DFT results

Ca2CrSbO6 in P21/c (at 300 K) was studied in r2SCAN+U, where its 50% thermal conductivity accumulation frequency at 100 nm grain size equals 99 cm-1 and its 90% thermal conductivity accumulation frequency at 100 nm grain size equals 281 cm-1.

Within DFT-r2SCAN, pyrite-type PbO2 in Pa-3 is found to have a N(E_F) with SOC of 0.04 per eV per atom.

The O 1s core level of monoclinic silver carbonate was studied in DFT-HSE06, where its binding energy with respect to the top of the valence band equals 529.44 eV.

ZnCoTi(PO4)3 in R3c was studied in r2SCAN+U, where its rms vibrational amplitude of zinc along a single axis at T = 298 K equals 0.114 Å, its rms vibrational amplitude of cobalt along a single axis at T = 298 K equals 0.078 Å, its rms vibrational amplitude of titanium along a single axis at T = 298 K equals 0.070 Å, its rms vibrational amplitude of phosphorus along a single axis at T = 298 K equals 0.071 Å and its rms vibrational amplitude of oxygen along a single axis at T = 298 K equals 0.102 Å.

La5Sb4Te in Immm, No. 71 was studied in r2SCAN+rVV10, where its ε_2^inter(0.5 eV) equals 0.89, its ε_2^inter(0.75 eV) equals 0.30, its ε_2^inter(1 eV) equals 0.34, its ε_2^inter(1.25 eV) equals 2.1, its ε_2^inter(1.5 eV) equals 6.6 and its ε_2^inter(2 eV) equals 8.9.

Within r2SCAN+rVV10, a (010)-oriented surface of AlOCl (aluminum oxychloride) in Pca2_1, No. 29 (outermost layer Cl, subsurface Al) is found to have a Cl surface-atom displacement along the outward normal, referenced to the slab center of 0.01 Å.

Pd5Ag5Au2 in C2/m, No. 12 was studied in DFT-r2SCAN, where its N(E_F) with SOC equals 0.32 per eV per atom.

Dilute-limit Al incorporation in 1T-vanadium disulfide was studied in r2SCAN+rVV10 (remark: it replaces V), where its dissolution enthalpy under solute-saturated conditions equals 0.82 eV and its solute relaxation volume equals 0.9 Å³ per solute atom.

Within DFT-HSE06, CaGa2O4 (calcium gallate) in Pna2_1, No. 33 is found to have an optical permittivity ε_opt of 3.13, a RI of 1.77, a birefringence magnitude of 0.042, an electronic zero-frequency reflectivity R(0) of 0.077 and a high-frequency polarizability α_∞ of 9.04 Å³ per formula unit. In experiments on CaGa2O4 (phase not stated), the refractive index is 1.778 (at 589 nm, greatest principal value).

Within r2SCAN with hybrid band edges, amorphous Si0.6Zn0.4O0.97N0.42 on GaN (remark: a learned potential made the glass) is found to have a valence-band offset ΔE_v (barrier for holes) of -0.089 eV.

Within DFT-PBEsol, BaAu2BiSb in P21/m is found to have a V/N of 26.8 Å³ per atom.

rhombohedral Sb2Te3 in R-3m was studied in DFT-r2SCAN, where its bulk elastic modulus equals 22 GPa. Experimentally, it has a bulk modulus of 40 GPa (equation of state with B' = 4.0).

InSnIBr2 in C2/m, No. 12 was studied in r2SCAN+SOC, where its V/N equals 39.2 Å³ per atom.

Within DFT-r2SCAN, K2Mo2O5(SeO3)2 in Pnma, No. 62 is found to have a density of states effective mass for electrons of 8.6 mₑ, a conduction-band effective DOS at room temperature of 6.3e+20 cm^-3, an energy separation to the next conduction band of 0.00 eV, a valence-band hole effective mass of 6.0 mₑ, a hole density-of-states effective mass of 9.0 mₑ and a N_v at room temperature of 6.8e+20 cm^-3.

Within r2SCAN+rVV10 shifted to the HSE06 gap, Na3La2PuS6 in C2/m, No. 12 is found to have a refractive index extrapolated to infinite wavelength of 2.15, an optical permittivity ε_opt of 4.60, a refractive index at 589 nm of 2.23, a birefringence in the long-wavelength limit of 0.145, a refractive-index anisotropy at 589 nm of 0.175 and a direct absorption onset at α = 1 μm⁻¹ of 2.91 eV.

CaFe2F10 in Pc, No. 7 was studied in r2SCAN+U, where its hole effective mass along the c axis equals 1.0 mₑ.

SrCoGa in P4/nmm, No. 129 was studied in r2SCAN+rVV10, where its ε_2^inter(0.5 eV) equals 40, its ε_2^inter(0.75 eV) equals 45, its ε_2^inter(1 eV) equals 24, its ε_2^inter(1.25 eV) equals 20, its ε_2^inter(1.5 eV) equals 18 and its ε_2^inter(2 eV) equals 14.

Within r2SCAN+rVV10, ordered In0.2Al0.8Sb in Imm2, No. 44 is found to have a density of 4.57 g/cm^3, an energy relative to competing phases of 3 meV/atom and a cohesion energy of 3.39 eV/atom.

Within r2SCAN+rVV10, KP2HS6 in C2/c, No. 15 is found to have a m_h* (⊥ bc plane) of 0.73 mₑ, a hole effective mass along the b axis of 5.9 mₑ and a hole effective mass along the c axis of 12 mₑ.

YMnGa in Imma, No. 74 was studied in r2SCAN+DMFT at 600 K with a fixed double counting, paramagnetic, with an assumed rate for phonons, where its ρ_DMFT(600 K) equals 154 micro-ohm cm and its DMFT thermopower in the paramagnetic state at 600 K equals 3 μV K⁻¹.

Within PBEsol+SOC, LaOsGe3 in I4mm, No. 107 is found to have a phonon energy at which the cumulative resistivity at 77 K reaches 50% of its total of 12 meV.

NiSO4 in Cmcm was studied in r2SCAN+U, where its rms vibrational amplitude of O in the a direction at 298 K equals 0.082 Å, its rms displacement of O along the b axis at 298 K equals 0.083 Å and its r.m.s. amplitude of thermal vibration of O along the c-axis at T = 298 K equals 0.083 Å.

Ba4Ti3O10 in Fmm2, No. 42 (T/K = 300) was studied in DFT-r2SCAN, where its lattice thermal conductivity along the a axis within a single 100 nm grain equals 3.2 W/mK, its phonon thermal conductivity in the b direction inside one 100 nm grain equals 1.6 W/mK and its κ_L along c in a single 100 nm grain equals 2.9 W/mK.

CN in Pnnm, No. 58 was studied in DFT-r2SCAN, where its average frequency weighted by the C partial VDOS equals 956 cm-1 and its average frequency weighted by the N partial VDOS equals 832 cm-1.

Within r2SCAN+SOC, p-type carriers in ErZnAsO in P4/nmm, No. 129 is found to have a S (300 K, doping 1e+18 cm⁻³) of 517 μV K⁻¹, a S (300 K, doping 1e+19 cm⁻³) of 333 μV K⁻¹, a S (300 K, doping 1e+20 cm⁻³) of 189 μV K⁻¹ and a S (300 K, doping 1e+21 cm⁻³) of 60 μV K⁻¹.

Within DFT-r2SCAN, Ti3W3B4 in Amm2, No. 38 is found to have a PDOS(E_F) of titanium 3d orbitals per eV per atom of Ti of 0.50, a PDOS(E_F) of tungsten 5d orbitals per eV per atom of W of 0.33 and a PDOS(E_F) of boron 2p orbitals per eV per atom of B of 0.085.

Within DFT-r2SCAN, the cobalt disilicide/beryllium telluride (110) interface is found to have an interface energy of 1.68 J/m².

Within r2SCAN+rVV10, AuSn(10-10) covered by tungsten mononitride (10-10) is found to have a work of separation of 0.777 J/m², a minimum distance across the interface d_min of 2.24 Å and a V_CPD of 0.771 eV.

C22H14Br2F4N6O2Zn in C2, No. 5 was studied in r2SCAN+rVV10, where its electron effective mass along a equals 3.3 mₑ and its electron effective mass along [010] equals 16 mₑ.

Within r2SCAN with HSE06 band edges, a Va_{O} center in BaV2O6 (barium metavanadate) in C222, No. 21 (Wyckoff position 8l (0.17, 0.0, 0.7)) (remark: further charges may be stable) is found to have a PL FWHM (300 K, hole capture, initial charge +1) of 0.73 eV.

Within r2SCAN+rVV10, Ru4GaGe3 in P4/mmm, No. 123 is found to have an enthalpy of formation of -0.30 eV/atom.

ScGeBiTe4 in R3m was studied in DFT (LDA), where its hole effective mass (harmonic mean over directions) equals 0.405 mₑ.